r2SCAN gives GdCuSn (P6_3mc) an electric field gradient (EFG) V_zz at gadolinium nuclei of -3.01 ×10²¹ V/m², an asymmetry parameter of the electric field gradient at Gd of 0.00, an absolute value of the nuclear quadrupole coupling constant of gadolinium of 92.6 MHz, a maximum gadolinium nuclear quadrupole resonance (NQR) frequency of 46.3 MHz, an electric field gradient (EFG) V_zz at copper nuclei of 0.80 ×10²¹ V/m² and an asymmetry parameter of the electric field gradient at Cu of 0.08.
PET-OMAD-S+D3(BJ) (machine-learned potential) gives wurtzite CdSe (P63mc) a volume per atom of 27.3 Å³ per atom. In experiments on CdSe (P63mc), the volume is 28.05 Å³/atom (diffraction).
r2SCAN gives BaSrSTe (R3m) an effective mass of electrons of 0.41 m₀.
r2SCAN predicts that VW14Mo (Cmmm) has a C44 of 171 GPa, a C55 of 142 GPa and a C66 of 143 GPa.
LDA predicts that TaPd6Sn (P4/mmm) has a mean density of states in a window of roughly ±0.2 eV centred on E_F of 0.481 states/eV per atom.
r2SCAN predicts that NaBeZnAs2 (C2/m) has an electric field gradient (EFG) V_zz at sodium nuclei of 0.81 ×10²¹ V/m², an asymmetry parameter of the electric field gradient at Na of 0.24, an absolute value of the nuclear quadrupole coupling constant of sodium of 2.05 MHz, a maximum sodium nuclear quadrupole resonance (NQR) frequency of 1.03 MHz, an electric field gradient (EFG) V_zz at beryllium nuclei of -0.108 ×10²¹ V/m² and an asymmetry parameter of the electric field gradient at Be of 0.61.
r2SCAN+rVV10 gives TlNbO3 (R-3) a m_e* in the ab plane of 0.86 m₀ and a m_e*[001] of 5.3 m₀.
AMSET (r2SCAN's bands fitted to HSE06's, with spin-orbit coupling) predicts that Ga4Ge3SiO8N4 (P2) (temperature: 300, bands: hse06, carriers: electrons, doping: 19) has a Seebeck coefficient calculated with AMSET at 300 K and an electron concentration of 10¹⁹ cm⁻³ of -125 uV/K, an n-type PF_max at 300 K calculated with AMSET of 4.6 μW/(cm K²), an AMSET power factor at 300 K and optimal electron doping along the most favourable axis of 4.9 μW/(cm K²), a thermoelectric power factor (PF) anisotropy ratio, best/worst axis, with electron doping optimised for the best axis (AMSET, T = 300 K) of 1.2 and a zT_max (n-type, 300 K, assumed κ_lat) of 0.13.
r2SCAN+rVV10 gives Mn3Se2S (Cc) a ρ of 4.22 g/cm3, a formation energy with respect to competing phases of 20 meV atom⁻¹ and an E_coh per atom of 4.11 eV/atom.
r2SCAN gives Ca2Au6Ge3 (P-62m) a bandwidth of hyperbolic dispersion of 0.00 eV and a mean ε2 over 800–2500 nm (interband only, no Drude term) of 37.
r2SCAN predicts that ScTi2N2 (Immm) has a volume per atom of 12.3 Å³ per atom.
r2SCAN + SOC predicts that Pd3Bi2S2 (I2_13) (remark: The undoped crystal's own electrons and holes change the coefficient by 10 μV/K or more up to 10²¹ per cm³ at 300 K, up to 10²¹ at 600 K and up to 10²¹ at 900 K, and the second set's often at heavier doping and lower temperature too. Those values, of which some even have their sign reversed, hang on the overlap, and on giving electrons and holes the same relaxation time. r2SCAN can close a real gap) has an intrinsic Seebeck coefficient at 300 K of -2 uV/K, an intrinsic Seebeck coefficient at 600 K of -4 uV/K and an intrinsic Seebeck coefficient at 900 K of -5 uV/K.